First-principles data

R-3m Bi2Se3(0001) on Cmcm SnSe(010); r2SCAN+rVV10 with HSE06 band edges; valence band lineup (Bi2Se3 measured from SnSe): -1.22 eV; conduction band lineup (Bi2Se3 measured from SnSe): -1.49 eV
Ag2S6Sc2Ti (P-31m, #162); r²SCAN; linear pressure coefficient of E_g: -43.0 meV/GPa; theoretical hydrostatic deformation potential of the gap (dE_g/dlnV): 2.89 eV; theoretical dE_g^dir/d ln V: 2.48 eV; bulk modulus (K): 67.2 GPa
Ba6Bi3O2 (I4/mmm, #139); r2SCAN+rVV10; energy width ΔE of the hyperbolic window: 0.00 eV; interband ε_2 averaged over 800–2500 nm: 3.6
Ag2Cu3Sn (Amm2, #38), +3.6% uniaxial strain parallel to [100]; PBEsol; V/N: 15 Å^3/atom
CuInSTe (Cc, #9), T/K = 300; r2SCAN+rVV10; percentage ratio of third-order to harmonic forces under classical thermal sampling: 23; percent of heat-carrying phonon scattering due to four-phonon processes: 17; percent of lattice heat conduction due to interband phonon tunneling: 1
scandium oxychloride (Pmmn, #59), O on the Cl site (O_{Cl}); r2SCAN+rVV10 with HSE06 band edges; unpaired-electron count n_unp at a net charge of +1: 0.00; unpaired-electron count n_unp at a net charge of 0: 1; unpaired-electron count n_unp at a net charge of -1: 0.00
DyZn2 (Imma, #74); r²SCAN; rms displacement of Dy along the a axis at 298 K: 0.092 Å; RMS atomic displacement (Dy, b axis, 298 K): 0.084 Å; root-mean-square displacement of dysprosium along the c axis at 298 K: 0.096 Å; rms displacement of Zn along the a axis at 298 K: 0.085 Å; RMS atomic displacement (Zn, b axis, 298 K): 0.113 Å; root-mean-square displacement of zinc along the c axis at 298 K: 0.087 Å
tetragonal YC2 (I4/mmm), neutral Y vacancy, Y-rich; r²SCAN; formation energy before relaxation: 5.11 eV
Co4NbSc (F-43m, #216), (110) plane strained biaxially by +2%, remaining dimensions unchanged; r²SCAN; electronic DOS in a window of about ±0.2 eV centered on the Fermi energy: 1.302 states/eV per atom; energy relative to the unstrained structure: 15.01 meV/atom; average in-plane normal stress (+ tensile, − compressive): 8.935 GPa
LaYGa2Al2 (P-3m1); PET-OMat-S (machine-learned potential); polycrystalline shear modulus in the Voigt-Reuss-Hill approximation: 38.34 GPa; VRH-averaged elastic modulus E: 95.05 GPa; second-order elastic constant C11: 146.4 GPa; second-order elastic constant C12: 30.36 GPa; second-order elastic constant C13: 52.29 GPa; second-order elastic constant C33: 53.28 GPa
cotunnite HfO2 (Pnma), +2% uniaxial strain along [010]; DSH; strong-absorption onset (α = 10 μm⁻¹): 7.154 eV; optical reflectivity at a wavelength of 589 nm: 13.61 %; refractive index at 589 nm: 2.169; optical constant k at λ = 589 nm: 0.000; refractive index at 193 nm: 2.629; optical constant k at λ = 193 nm: 0.008; vs expt.: unstrained HfO2 (phase not stated): refractive index = 1.95 (infrared)
Cu2O4Y (I41/a, #88); r²SCAN; theoretical band-gap energy: 0.4 eV
PdPt (P63/mmc, #194); revTPSS; electronic DOS in a window of about ±0.2 eV centered on the Fermi energy: 1.832 states/eV per atom; average Fermi velocity: 3.037 10⁵ m/s
CaF8Sb2 (C2/m, #12); r2SCAN and r2SCAN+rVV10; high-frequency relative permittivity: 2.58; ionic dielectric constant: 10.4; refr. index: 1.61; birefringence: 0.085; reflectance R (hν < E_g): 0.054; electronic polarizability: 14.0 Å³ per formula unit
Al3AuHgNiPd3 (Amm2, #38); r²SCAN; theoretical band-gap energy: 0.0 eV
Pd14SbAs (Amm2); r²SCAN; palladium 4d density of states at the Fermi energy per eV per palladium atom: 0.79; antimony 5s density of states at the Fermi energy per eV per antimony atom: 0.11; antimony 5p density of states at the Fermi energy per eV per antimony atom: 0.33; arsenic 4s density of states at the Fermi energy per eV per arsenic atom: 0.15; arsenic 4p density of states at the Fermi energy per eV per arsenic atom: 0.36
Mo2PdRh9 (P4/mmm, #123); r²SCAN; bare plasma frequency ω_pl: 5.20 eV; rms Fermi velocity ⟨v_F²⟩^(1/2): 4.44 ×10⁵ m/s; bulk resistivity × electron mean free path: 8.70 ×10⁻¹⁶ Ω m²; minimum plasma frequency: 3.94 eV; maximum Drude plasma frequency: 5.72 eV; resistivity × MFP along the best axis: 7.24 ×10⁻¹⁶ Ω m²
Mg2Ag2Al (C2/c); r²SCAN; V_zz at the Al nucleus: -1.23 ×10²¹ V/m²; EFG asymmetry parameter η at the Al site: 0.83; magnitude of C_Q(Al): 4.37 MHz; highest nuclear quadrupole resonance frequency of aluminum: 1.19 MHz
GaMg2Rh4Si (P4/mmm, #123); r²SCAN; interband ε_2 averaged over 800–2500 nm: 20
Ag2B2SSe3 (C2, #5); GW (G0W0 from r2SCAN); theoretical smallest direct band-gap energy E_g,dir: 2.78 eV; Z_VBM: 0.78; QP renormalization factor Z_CBM: 0.81; theoretical SOC-corrected band gap: 2.75 eV; theoretical smallest same-k valence-to-conduction gap with SOC: 2.75 eV
Pb3GeTeSSe2 (C2/m), on the lattice of Pb3SnTeSSe2; PBEsol (remark: doubtful: the gap is so narrow that the bands may be inverted); electron effective mass: 0.14 m_e
HfSe6Te2Zr3 (P3m1, #156); N12-SX; electronic DOS in a window of about ±0.4 eV centered on the Fermi energy: 0.124 states/eV per atom
AuBaPSr (F-43m, #216); r2SCAN+SOC (remark: The undoped crystal's own electrons and holes change the coefficient by 10 μV/K or more up to 10¹⁹ per cm³ at 900 K, and the second set's often at heavier doping and lower temperature too. Those values hang on the gap, and on giving electrons and holes the same relaxation time. r2SCAN usually makes a gap too narrow. HSE06 gives these bands a gap of 0.91 eV); thermoelectric power of the undoped crystal at 600 K: -249 μV K⁻¹; thermoelectric power of the undoped crystal at 900 K: -155 μV K⁻¹
InN3Sc2 (P4/nmm, #129), (0 0 1) face, t_film = 13.6 Å; vdW-DF2 (remark: doubtful: it includes the strain energy of another functional's geometry); specific surface energy: 0.4 J/m²
BeZnSn2As4 (I-4), holes; r2SCAN+SOC (remark: The undoped crystal's own electrons and holes change the coefficient by 10 μV/K or more up to 10¹⁸ per cm³ at 900 K, and the second set's often at heavier doping and lower temperature too. Those values hang on the gap, and on giving electrons and holes the same relaxation time. r2SCAN usually makes a gap too narrow. HSE06 gives these bands a gap of 1.09 eV); Seebeck coefficient at room temperature and a carrier concentration of 1e+18 cm⁻³: 398 μV K⁻¹; Seebeck coefficient at room temperature and a carrier concentration of 1e+19 cm⁻³: 227 μV K⁻¹; Seebeck coefficient at room temperature and a carrier concentration of 1e+20 cm⁻³: 98 μV K⁻¹; Seebeck coefficient at room temperature and a carrier concentration of 1e+21 cm⁻³: 38 μV K⁻¹
Al2Ga3N4P (R3m, #160); SevenNet-l3i5 (machine-learned potential); lowest q = 0 optical phonon frequency ν_opt (minus sign if imaginary): 48.24 cm-1
Co2FeNNi (P4/mmm, #123); r²SCAN; absorption cross section per unit volume of a small sphere in water from 400 to 700 nm: 15 μm²/μm³; absorption cross section per unit volume of a small sphere in water from 700 to 1350 nm: 5.3 μm²/μm³
BeCoNpP2 (I-4m2, #119); r²SCAN; ρλ figure of merit along the worst transport axis: 17.7 ×10⁻¹⁶ Ω m²; charge-current spin polarization P_j: -41 %
Ca8InPd2 (C2/m, #12); r²SCAN; imaginary part of the interband dielectric function at 0.5 eV: 62; imaginary part of the interband dielectric function at 0.75 eV: 45; imaginary part of the interband dielectric function at 1 eV: 36; imaginary part of the interband dielectric function at 1.25 eV: 24; imaginary part of the interband dielectric function at 1.5 eV: 18; imaginary part of the interband dielectric function at 2 eV: 8.4
CuGa5Ti4 (P4/m, #83); r²SCAN; bare Drude plasma energy: 3.07 eV; smallest principal Drude plasma energy ħω_p: 3.00 eV; lowest volume plasmon energy E_p: 15.80 eV; solar absorptance α_s (opaque): 45 %; VLT (10 nm film): 24 %; energy width ΔE of the hyperbolic window: 0.00 eV
hP12-tungsten diboride (P63/mmc, #194); AM05; incompressibility: 342 GPa; vs expt.: bulk modulus = 349 GPa (powder, ultrasonic)
AgPd2Sc (P4/mmm, #123); HSE06; lowest q = 0 optical phonon frequency ν_opt (minus sign if imaginary): 126.2 cm-1